At the r²SCAN level, Tl2Lu (I4/mmm, tetragonal) shows a ΔEf of -0.07 eV atom⁻¹.
According to r²SCAN+rVV10, Bi2Zn2K (I4/mmm, tetragonal) has a ΔEf of -0.22 eV atom⁻¹.
At the GGA-PBE level, CuNiSc2 (Fm-3m, cubic) shows a ΔEf of -0.39 eV atom⁻¹.
At the GGA-PBE level, NiLu (Cmcm, orthorhombic) shows a ΔEf of -0.49 eV atom⁻¹. Experimentally, NiLu (Pnma) has a formation enthalpy of -94.59 kJ/mol, or -0.4902 eV/atom (powder, high-temperature direct synthesis calorimetry).
According to r²SCAN+rVV10, CrCs2S2 (Ibam, orthorhombic) has a ΔEf of -1.17 eV atom⁻¹.
According to r²SCAN, FeCo2Si (Fm-3m, cubic) has a ΔEf of -0.42 eV atom⁻¹. When FeCo2Si (Fm-3m) is measured, the formation enthalpy is -154 kJ/mol (powder, 298 K, high-temperature direct synthesis calorimetry).
At the r²SCAN level, SnFeSe2 (Pmmn, orthorhombic) shows a ΔEf of -0.38 eV atom⁻¹.
According to r²SCAN, Al4Ni3Si3 (Im-3m, cubic) has a ΔEf of -0.20 eV atom⁻¹.
At the r²SCAN level, Zr2VB6 (R-3m) (remark: doubtful: it includes the strain energy of another functional's geometry) shows a ΔEf of -0.88 eV atom⁻¹.
At the r²SCANh level, SnRa2O4 (I4/mmm, tetragonal) shows a ΔEf of -2.49 eV atom⁻¹.
According to GGA-PBE, GaCsTe2 (C2/c, monoclinic) has a ΔEf of -0.74 eV atom⁻¹.
At the r²SCAN+rVV10 level, CsHgScI6 (F-43m) shows a ΔEf of -1.00 eV atom⁻¹.
At the GGA-PBEsol level, InB2P2As (P3m1, trigonal) shows a ΔEf of 0.12 eV atom⁻¹.
According to r²SCAN+rVV10, LiMgZn3P3 (Cm) has a ΔEf of -0.50 eV atom⁻¹.
At the GGA-PBEsol level, Ru7Ir3 (P3m1) shows a ΔEf of -0.03 eV atom⁻¹.
According to r²SCAN+rVV10, Y2MgCBr4 (R-3m) has a ΔEf of -1.61 eV atom⁻¹.
According to r²SCAN, Na4MnPtS4 (Ibam) has a ΔEf of -1.04 eV atom⁻¹.
According to BLYP, α-SnCsI3 (Pm-3m, cubic) has a ΔEf of -1.01 eV atom⁻¹.
At the HSEsol level, NbRbBr6 (F-43m, cubic) shows a ΔEf of -1.23 eV atom⁻¹.
At the r²SCAN level, Hg2Au4MgPr2 (R-3m, rhombohedral) shows a ΔEf of -0.65 eV atom⁻¹.
At the r²SCAN level, K2Zr3OF12 (R-3m) shows a ΔEf of -3.89 eV atom⁻¹.
According to GGA-PBE, anatase TiO2 (I41/amd) (remark: doubtful: it includes the strain energy of another functional's geometry) has a ΔEf of -3.02 eV atom⁻¹. In the lab, it shows a formation enthalpy of -224.6 kcal/mol (anatase, 298 K).
According to r²SCAN, Sr2Cr3NiAs4 (C2/m) has a ΔEf of -0.69 eV atom⁻¹.
According to vdW-DF-cx, Cs2WBr6 (Fm-3m) has a ΔEf of -1.14 eV atom⁻¹. As measured, Cs2WBr6 (Fm-3m) has a formation enthalpy of -1132 kJ/mol, or -1.304 eV/atom (single crystal, 298 K).
At the r²SCAN level, Be2Ir (P4/nmm, tetragonal) shows a ΔEf of -0.42 eV atom⁻¹.
According to r²SCAN, Al2YC2 (P-3m1, trigonal) has a ΔEf of -0.42 eV atom⁻¹.
At the r²SCAN+rVV10 level, CuHfGeAs (P4/nmm, tetragonal) shows a ΔEf of -0.58 eV atom⁻¹.
According to PET-OMat-S (machine-learned potential), Hf2TiCN2 (P3m1) has a ΔEf of -1.54 eV atom⁻¹.
At the r²SCAN level, PbSn2Se3 (P-3m1) (remark: doubtful: it includes the strain energy of another functional's geometry) shows a ΔEf of -0.51 eV atom⁻¹.
According to r²SCAN, KBa2BiO (Cmcm) has a ΔEf of -1.67 eV atom⁻¹.
At the GGA-PBE level, Heusler SnAg2Li shows a ΔEf of -0.23 eV atom⁻¹.
According to rev-vdW-DF2, Cd2LiP2 (I4/mmm, tetragonal) has a ΔEf of 0.00 eV atom⁻¹.